Q: What does HSE06 + SOC give for the In0.3125Al0.6875P/AlAs0.375P0.625 heterojunction, (001) orientation, at the in-plane lattice constant of GaAs?
A: The conduction band lineup (AlAs0.375P0.625 measured from In0.3125Al0.6875P) is -0.138 eV, the valence band lineup (In0.3125Al0.6875P measured from AlAs0.375P0.625) is -0.053 eV, the theoretical band gap of In0.3125Al0.6875P is 2.087 eV and the theoretical band gap of AlAs0.375P0.625 is 1.895 eV.

Task: estimate the DFT-r2SCAN result for calcium zinc oxysulfide (#186).
Answer: effective e33 along the optimum direction 0.61 C m⁻², highest longitudinal piezoelectric charge constant d 9.0 pC/N, largest shear piezoelectric modulus d 14.9 pC/N, absolute hydrostatic piezoelectric constant dh 2.5 pC/N, piezoelectric voltage constant g33 maximized over crystal orientation 87.8 mV m/N and (k_t²)_max 3.1 %

Task: estimate the r²SCAN with hybrid band edges result for a-LaTaO4 on a GaSb substrate (remark: a learned potential made the glass; this method failed its lab check).
Answer: conduction band lineup (LaTaO4 measured from GaSb) 2.009 eV and valence band lineup (GaSb measured from LaTaO4) 3.271 eV

Q: What does DFT-r2SCAN give for a (010)-oriented surface of strontium thulium tantalum oxide Sr2TmTaO6 (#14)?
A: The surface energy γ is 1.36 J m⁻².

Task: estimate the r²SCAN+DMFT at 600 K with no U on the anions, paramagnetic, from the conductivity under 0.5 eV result for the vanadium rhenium oxide VReO4 (#12).
Answer: DMFT plasma frequency from the optical conductivity below 0.5 eV 3.16 eV

Task: estimate the r²SCAN with HSE06 band edges result for a H interstitial (H_i) in bismuth gallium iridium sulfide BiGaIr2S6 (#11).
Answer: E(1+/1-) - E_VBM 1.01 eV and E_CBM - E(1+/1-) 0.63 eV

Task: estimate the r²SCAN+U result for the rubidium nickel protactinium oxide Rb3Ni2PaO6 (#12).
Answer: incompressibility 95 GPa

Q: What does r²SCAN with HSE06 band edges give for a W vacancy (V_W) in scheelite strontium tungsten oxide (#88)?
A: The N_unpaired (q = -6) is 0.00.

Task: estimate the DFT-HSE06 result for NaSrAlTiO5 (C2).
Answer: theoretical minimum direct energy gap 4.18 eV

Task: estimate the DD-r²SCANH result for CdSnO3 (R-3c) (-1% biaxial strain in the (0001) plane).
Answer: theoretical lowest direct band-gap energy E_dir 3.240 eV and 50th-percentile optical transition energy 10.94 eV
As measured, unstrained CdSnO3 (Pnma) has a band gap of 3.0 eV (powder).

Q: What does DFT-r2SCAN give for La4Ni3Cu intermetallic (#25)?
A: The occupation n_5d per La atom is 2.4, the normalized first moment of the occupied La 5d projected density of states about EF is -1.90 eV, the occupation n_4f per La atom is 0.2, the normalized first moment of the occupied La 4f projected density of states about EF is -1.54 eV, the occupation n_3d per Ni atom is 8.9 and the normalized first moment of the occupied Ni 3d projected density of states about EF is -1.78 eV.

Q: What does DFT-r2SCAN give for Ca4MgAg5 intermetallic (#123)?
A: The Drude plasma energy ħΩ_p is 5.80 eV, the rms Fermi velocity ⟨v_F²⟩^(1/2) is 6.96 ×10⁵ m/s, the ρ0λ product is 11.7 ×10⁻¹⁶ Ω m², the ωp,min is 5.67 eV, the ħω_p (max) is 6.05 eV and the ρ × λ (best axis) is 11.0 ×10⁻¹⁶ Ω m².

Q: What does AM05 give for B2 cobalt monoaluminide (#221) (under +3% shear between [001] and [110])?
A: The DOS within ~0.2 eV of EF is 0.489 states/eV per atom, the mean Fermi speed is 3.102 10⁵ m/s, the strain energy Es is 4.951 meV per atom and the tangential stress is 4.694 GPa.

Task: estimate the MACE-MPA-0 (machine-learned potential) result for Rb3ClI2 (P-3m1).
Answer: isotropic shear modulus μ (Hill approximation) 5.57 GPa, Young's modulus (Voigt–Reuss–Hill average) 14.33 GPa, single-crystal elastic constant C11 18.33 GPa, single-crystal elastic constant C12 7.11 GPa, single-crystal elastic constant C13 8.56 GPa and single-crystal elastic constant C33 15.18 GPa

Q: What does r²SCAN+rVV10 give for the YPO4(100)–In(101) interface (remark: this method failed a lab check: a work of adhesion's change between two substrates)?
A: The separation work is 0.47 J m⁻², the work of adhesion (capped at twice the metal surface energy) is 0.47 J m⁻² and the Young contact angle θY is 95 °.

Task: estimate the DFT-r2SCAN result for Y6MgRu2 intermetallic (#71).
Answer: elastic stiffness C44 29.4 GPa, elastic stiffness C55 24.5 GPa and elastic stiffness C66 29.9 GPa

Q: What does DFT-r2SCAN give for CoNiCu2 intermetallic (#160)?
A: The shortest Co–Ni bond length is 2.46 Å and the nearest-neighbour spacing d(Cu–Cu) is 2.49 Å.

Task: estimate the DFT-r2SCAN result for the strontium scandium platinum arsenide Sr2ScPt3As4 (#115).
Answer: N(EF) 0.29 per eV per atom

Task: estimate the r²SCAN+rVV10 result for VK3Te2Se2 (#42).
Answer: Vzz(V) -1.24 ×10²¹ V/m², V-site field-gradient asymmetry parameter 0.16, magnitude of CQ(V) 1.55 MHz, highest nuclear quadrupole resonance frequency of vanadium 0.332 MHz, Vzz(Te) 13.0 ×10²¹ V/m² and Te-site field-gradient asymmetry parameter 0.74

Task: estimate the DFT-r2SCAN result for Cu2Al6O5(BO3)4 (Cm).
Answer: Cu a-axis RMS displacement at 298 K 0.132 Å, b-axis RMS displacement of Cu at 298 K 0.072 Å, r.m.s. amplitude of thermal vibration of Cu along the c-axis at T = 298 K 0.130 Å, Al a-axis RMS displacement at 298 K 0.065 Å, b-axis RMS displacement of Al at 298 K 0.057 Å and r.m.s. amplitude of thermal vibration of Al along the c-axis at T = 298 K 0.065 Å

Q: What does DFT-PBEsol give for CsCl-type CuLu?
A: The volumetric mass density is 10.68 g cm⁻³, the decomposition energy ΔEd (compound minus competing phases) is -50 meV per atom and the N(EF) is 0.47 per eV per atom.

Q: What does Boltzmann equation in the hybrid HSE06 give for GaVO3 (P-1) (temperature: 300) (remark: without scattering by spins)?
A: The direction-averaged lattice thermal conductivity κ_lat at 300 K from the HSE06 phonon BTE is 26.20 W/(m·K), the HSE06 lattice thermal conductivity along the least conductive direction at 300 K is 18.35 W/(m·K) and the lattice thermal conductivity anisotropy κ_max/κ_min at 300 K (HSE06) is 2.2.

Task: estimate the r²SCAN+rVV10 result for a (001)-oriented surface of calcium magnesium germanide CaMgGe (#62) (4.1 Å slab).
Answer: surface energy γ 0.87 J m⁻²

Q: What does DFT-r2SCAN give for Mg2ZnGa3 intermetallic (#8)?
A: The ΔHf is -0.12 eV/atom.

Q: What does DFT-r2SCAN give for Mo2Zn9Ga3 intermetallic (#164)?
A: The incompressibility is 114 GPa.

Q: What does r²SCAN+rVV10 give for single-layer GeS on an Os(0001) electrode (remark: the sheet didn't stay whole)?
A: The rigid work of separation is 2.293 J m⁻², the height of the monolayer above the substrate surface is 2.233 Å, the WF of the contact is 5.451 eV and the VL shift on addition of the two-dimensional layer is -1.427 eV.

Q: What does DFT-HSE06 give for the hafnium vanadium tantalum germanide HfVTa2Ge2 (#107)?
A: The volume per atom is 17.2 A^3/atom.

Q: What does DFT-HSE06 give for Y3Li3Se2O12 (#230)?
A: The volume per atom is 10.7 A^3/atom.

Q: What does DFT-r2SCAN give for Gd2CI (#194)?
A: The magnitude of the Gd spin magnetic moment with spin-orbit coupling is 7.03 μB, the magnitude of the C spin magnetic moment with spin-orbit coupling is 0.23 μB and the net spin magnetic moment including spin–orbit interaction is 14.75 μB per formula unit.

Task: estimate the DFT-r2SCAN result for Nb3MnRu4 intermetallic (#47).
Answer: Drude plasma energy ħΩ_p 3.43 eV, rms Fermi velocity ⟨v_F²⟩^(1/2) 3.93 ×10⁵ m/s, ρ0λ product 18.0 ×10⁻¹⁶ Ω m², ωp,min 1.76 eV, ħω_p (max) 4.06 eV and ρ × λ (best axis) 13.2 ×10⁻¹⁶ Ω m²

Task: estimate the r²SCAN+D3(BJ) result for a neutral Sn antisite on the Hf site (Sn_Hf) (site 1 of 2) in Sn2Hf2S3Se5 (#156) (36 atoms/cell).
Answer: theoretical largest energy gap near the Fermi level 0.278 eV and theoretical E_gap (HOMO-LUMO) 0.278 eV

Task: estimate the DFT-r2SCAN result for LaAuZn intermetallic (#194).
Answer: intensity reflection coefficient at 450 nm 48 %, intensity reflection coefficient at 550 nm 62 %, intensity reflection coefficient at 633 nm 69 % and intensity reflection coefficient at 650 nm 71 %